Q: What does r2SCAN meta-GGA give for CrB-type zirconium monosilicide?
A: The lattice constant a is 3.770 Å, the b is 9.944 Å and the lattice parameter c is 3.760 Å.
As measured, it has a = 3.752, b = 9.9, c = 3.749 Å (powder, Debye-Scherrer X-ray diffraction, on the paper's own axes).

Q: What does r2SCAN meta-GGA give for CaTh2Ni2 in P-6m2?
A: The K0 is 36 GPa.

Q: What does HSE06 hybrid DFT give for Hf2Rh2GaAl in P-6m2?
A: The enthalpy of formation is -0.90 eV/atom.

Task: estimate the HSE06 hybrid DFT result for CrPd5Te in P4/mmm (pressure: 16 GPa).
Answer: magnetic moment per atom 0.00 μB/atom

Q: What does r2SCAN+U give for MgNi2IrO6 in R3 (at 600 kelvin)?
A: The κph is 5.0 W m-1 K-1, the lattice thermal conductivity without isotope scattering is 5.0 W m-1 K-1, the polycrystalline lattice thermal conductivity (100 nm grain size) is 3.6 W m-1 K-1, the lattice thermal diffusivity is 1.3 mm²/s, the constant-volume volumetric heat capacity ρc_v is 3.76 MJ/(m³ K) and the specific-heat-weighted anharmonic phonon linewidth in percent of frequency is 3.1.

Task: estimate the r2SCAN and PBEsol+U result for Ag2NiGeS4 in P1 (remark: signs depend on the cell's orientation).
Answer: d21 -5.0 pC/N, d22 0.3 pC/N, d23 5.7 pC/N, d24 1.6 pC/N, d25 15.4 pC/N and d26 -3.3 pC/N

Q: What does r2SCAN meta-GGA give for Sc3TiPt4 in I4/mmm?
A: The mean Bader effective charge QB of Sc is 1.68 e, the mean Bader effective charge QB of Ti is 1.58 e and the mean Bader effective charge QB of Pt is -1.65 e.

Task: estimate the HSE06 hybrid DFT result for Cs2U3HfO12 in R-3m.
Answer: calculated Eg 3.72 eV

Q: What does DFT (PBEsol) give for a neutral vacancy on the C sublattice in potassium silver carbonate (KAgCO3) in Pcca (calculated in a cell of 24 atoms) (remark: doubtful)?
A: The calculated widest band gap in the vicinity of the Fermi level is 1.360 eV.

Q: What does DFT (PBEsol) give for Zn2CuGaSe4 in Fmm2?
A: The calculated Eg is 0.55 eV.

Task: estimate the DFT (PBEsol) result for CaPd3B in P4mm (+4.5% shear deformation between [001] and [110]) (remark: without LO-TO splitting).
Answer: highest optical phonon frequency at Γ 529 1/cm

Task: estimate the r2SCAN meta-GGA result for CaAl3P3 in P63mc.
Answer: magnetic moment per atom 0.00 μB/atom

Q: What does Boltzmann equation in r2SCAN+U give for Ba2SrY2Cu2PtO10 in C2/m (remark: without scattering by spins)?
A: The maximum-to-minimum directional phonon thermal conductivity ratio at 300 K from r²SCAN+U is 1.53, the smallest principal value of the r2SCAN+U lattice thermal conductivity tensor at 300 K is 2.93 W m-1 K-1 and the κl,avg (300 K, phonon BTE, r2SCAN+U) is 3.87 W m-1 K-1.

Task: estimate the HSE06 hybrid DFT result for Ga5AlP4Sb2 in Pmm2.
Answer: calculated direct gap Eg,dir 1.076 eV

Q: What does HSE06 hybrid DFT give for LuGa2Al2 in I4/mmm (-1% biaxial strain in the (001) plane)?
A: The calculated Eg is 0.00 eV.

Task: estimate the r2SCAN meta-GGA result for Hf3Co2In3 in P-62m.
Answer: G 69.4 GPa, E-modulus 175 GPa, ν 0.26, D_calc 11.2 g/cm^3, inverse volume compressibility 123 GPa and Ranganathan–Ostoja-Starzewski anisotropy index 0.16